Simulation summary

[PBE+rVV10L] wurtzite BP in P6_3mc, (11-20) in-plane biaxial strain of +2.4%: average volume per atom = 12.2 Å³ per atom; vs experiment: unstrained BP (F-43m): volume = 11.77 Å³/atom (diffraction)
[r2SCAN] RbBrF4 in I4/mcm: average volume per atom = 19.6 Å³ per atom
[PBEsol] potassium platinum bromide K2PtBr4 in P4/mmm, (001) in-plane biaxial strain of -1%: average volume per atom = 32.7 Å³ per atom
[r2SCAN] iron chromium sulfide Fe3Cr5S12 in P-1: average volume per atom = 18.2 Å³ per atom